Calculated properties

Within r2SCAN, monoclinic CaYNiSe₃ (C2/m) is found to have a formation energy relative to the convex hull of 96 meV per atom, an atomisation energy per atom of 4.73 eV/atom and a ρ of 5.10 g/cm^3.

orthorhombic Ca₂Ag₅Ga₅ (Pmmm) was studied in r2SCAN, where its Ca 3d projected DOS at the Fermi level (states/eV per Ca atom) equals 0.38, its Ag 4d projected DOS at the Fermi level (states/eV per Ag atom) equals 0.053, its Ga 4s projected DOS at the Fermi level (states/eV per Ga atom) equals 0.060 and its Ga 4p projected DOS at the Fermi level (states/eV per Ga atom) equals 0.36.

Within r2SCAN, cubic TiNb₂Mo (Fm-3m) is found to have a second-order elastic constant C44 of 29.92 GPa, a polycrystalline Poisson's ratio ν (Hill average) of 0.398, a vL (polycrystal) of 5.380 km s⁻¹, a polycrystalline shear wave velocity of 2.216 km s⁻¹ and a Debye temperature ΘD from the average sound velocity of 290.6 K. Experiment gives TiNb2Mo (alloy, Im-3m) a Debye temperature of 322 K (calorimetric, T^3 term of low-temperature heat capacity).

Within r2SCAN, Ti4Fe2Si5 (Ibam) is found to have a max. atomic-sphere spin moment ms of 2.35 μB and an energy of the most stable non-altermagnetic spin configuration with respect to the most stable altermagnetic one of -350 meV per magnetic atom.

Within r2SCAN+U, monoclinic La₂AlVO₆ (P2₁/c) is found to have a mean vibrational wavenumber of the La sublattice of 130 cm⁻¹, a mean vibrational wavenumber of the Al sublattice of 418 cm⁻¹, a mean vibrational wavenumber of the V sublattice of 322 cm⁻¹ and a mean vibrational wavenumber of the O sublattice of 415 cm⁻¹.

orthorhombic TmAu (Cmcm) was studied in r2SCAN, where its first-neighbor distance r(Tm–Au) equals 2.93 Å.

Within r2SCAN, Ca3Pd2Zn7 (R-3m) is found to have a ρλ along the worst axis of 17.5 ×10⁻¹⁶ Ω m².

monoclinic Li₅AlS₄ (P2₁/m) was studied in r2SCAN, where its u_rms(S) along a at 298 K equals 0.105 Å, its rms displacement of S along the b axis at 298 K equals 0.110 Å and its r.m.s. amplitude of thermal vibration of S along the c-axis at T = 298 K equals 0.113 Å.

Within r2SCAN, orthorhombic La₂HfO₅ (Cmcm) is found to have a La 5d PDOS per atom integrated over occupied states of 1.2, a centroid of the occupied La 5d PDOS (E_VBM = 0) of -2.01 eV, a La 4f PDOS per atom integrated over occupied states of 0.2, a centroid of the occupied La 4f PDOS (E_VBM = 0) of -1.19 eV, a Hf 5d PDOS per atom integrated over occupied states of 1.7 and a centroid of the occupied Hf 5d PDOS (E_VBM = 0) of -2.35 eV.

Within r2SCAN, Ti6NiP2 (P-62m) is found to have an elastic modulus c11 of 289 GPa, an elastic modulus c12 of 101 GPa, an elastic modulus c13 of 109 GPa, an elastic modulus c33 of 225 GPa and an elastic modulus c44 of 108 GPa.

Within r2SCAN, Ca₃Al₂Ge₃O₁₂ garnet is found to have a shear modulus of 93.9 GPa, a Young's modulus of elasticity of 234 GPa, a Poisson ratio of 0.25, a ρ of 4.36 g/cm^3, a modulus of hydrostatic compression of 155 GPa and a universal anisotropy index A^U of 0.00. In experiments on Ca3Al2Ge3O12 (Ia-3d), the density is 4.37 g/cm³ (garnet, powder, buoyancy in n-octane).

Within r2SCAN+rVV10, tetragonal CuZn₂GaTe₄ (I-42m) is found to have a specific heat at constant volume at 298 K of 0.248 J/(g K).

Within r2SCAN, tetragonal Ca₂Au₄Ga₃Al (P-4m2) is found to have a spectral width of the indefinite-permittivity range of 0.00 eV and a mean interband ε″ (800–2500 nm) of 42.

Within r2SCAN, cubic BaPd₃O₄ (Pm-3n) is found to have an interband ε2 at 0.5 eV of 18, an interband ε2 at 0.75 eV of 11, an interband ε2 at 1 eV of 20, an interband ε2 at 1.25 eV of 14, an interband ε2 at 1.5 eV of 16 and an interband ε2 at 2 eV of 7.4.

monoclinic Cu₃TeS₂ (C2/m) was studied in r2SCAN, where its N(EF) including spin-orbit coupling equals 0.53 per eV per atom.

Within PET-OMat-S (machine-learned potential), trigonal PbTeWO₆ (P3) is found to have a cell volume per atom of 16 Å³ per atom.

trigonal MgZnNiF₆ (P-31c) was studied in r2SCAN+U, where its max. atomic-sphere spin moment ms equals 1.77 μB, its mean spin-splitting energy over the uppermost 1 eV of the occupied bands equals 0.014 eV, its average spin splitting within 1 eV above the conduction band minimum equals 0.004 eV and its energy of the most stable non-altermagnetic spin configuration with respect to the most stable altermagnetic one equals 0.3 meV per magnetic atom.

Within HSE06 + SOC, electron transport in tetragonal CuHg₂BS₄ (I-4) is found to have a maximum S²σ/τ at 300 K of 4.6 ×10¹⁰ W/(m K² s), a maximum S²σ/τ at 600 K of 15 ×10¹⁰ W/(m K² s) and a maximum S²σ/τ at 900 K of 28 ×10¹⁰ W/(m K² s).

Within r2SCAN, cubic Rb₄SrU₃O₁₂ (Im-3m) is found to have an electric field gradient asymmetry η at the uranium nucleus of 0.00.

Within r2SCAN+U, orthorhombic TmVO₃ is found to have a mh* (∥ a) of 3.1 m_0, a m*h,∥c of 10 m_0 and an effective hole mass parallel to b of 12 m_0.

Within r2SCAN+rVV10, a Ga₂AsP(100) [zincblende (110)]/BaF₂(111) junction is found to have an ideal work of separation of 0.59 J/m^2, a d_min (film–substrate) of 1.92 Å and an interface dipole potential step ΔV of 1.86 eV.

Within HSE06, holes in rhombohedral RbHoS₂ (R-3m) is found to have a Seebeck coefficient (1e+18 cm⁻³ doping, 900 K) of 713 uV/K, a Seebeck coefficient (1e+19 cm⁻³ doping, 900 K) of 515 uV/K, a Seebeck coefficient (1e+20 cm⁻³ doping, 900 K) of 319 uV/K and a Seebeck coefficient (1e+21 cm⁻³ doping, 900 K) of 148 uV/K.

Within r2SCAN, monoclinic Sr₂Ca₂IrO₆ (C2) is found to have an elastic modulus c44 of 43.4 GPa, an elastic modulus c55 of 57.8 GPa, an elastic modulus c66 of 56.7 GPa, an elastic modulus c15 of 31.4 GPa, an elastic modulus c25 of -15.5 GPa and an elastic modulus c35 of 20.9 GPa.

Within Stillinger-Weber (force field), tetragonal HgZn₄SSe₄ (I-4m2) is found to have a cell volume per atom of 23 Å³ per atom.

Antisite B on the S sublattice (B_S) in monoclinic Tl₃BS₃ (P2₁/m) was studied in HSE06, where its trap level Et − Ev (3+/+) equals 0.48 eV and its trap depth Ec − Et (3+/+) equals 1.28 eV.

Within r2SCAN with HSE06 band edges, a Mg atom occupying a Sc lattice site (Mg_Sc) in hexagonal Sc₂(SeO₃)₃ (P6₃/m) (remark: further charges may be stable) is found to have a N_unpaired (q = 0) of 1 and a N_unpaired (q = -1) of 0.00.

Within r2SCAN, orthorhombic Sc₂GeSe (Cmcm) (in the Sc₂SiSe lattice) is found to have a D(E) averaged from about 0.2 eV below to about 0.2 eV above EF of 0.410 states/eV per atom.

orthorhombic Ba₅In₉ (Cmcm) was studied in r2SCAN, where its density of states at the Fermi level equals 0.27 per eV per atom.

Within r2SCAN with HSE06 band edges, a Nd atom occupying a Ca lattice site (Nd_Ca) in rhombohedral Ca₄NiO₆ (R-3c) (18e site (0.37, 0, 0.25), in equilibrium with the decomposition products of the host) (remark: further charges may be stable) is found to have a formation energy in the +1 charge state with the Fermi level at the valence band maximum of -1.43 eV and a formation energy in the 0 charge state with the Fermi level at the valence band maximum of 0.69 eV.

CsRbHCl (R3m) was studied in r2SCAN+rVV10, where its formation energy relative to the convex hull equals 35 meV per atom, its atomisation energy per atom equals 2.59 eV/atom and its ρ equals 3.15 g/cm^3.

Within r2SCAN, tetragonal CrRh₄Pt₄ (I4/mmm) is found to have a volume-normalised absorption cross-section of a small spherical particle in water over 400–700 nm of 8.6 μm²/μm³ and a volume-normalised absorption cross-section of a small spherical particle in water over 700–1350 nm of 2.2 μm²/μm³.

Within r2SCAN, the (001) surface of SrAl2SiO3N2 (P212121) is found to have a surface IP of 4.6 eV.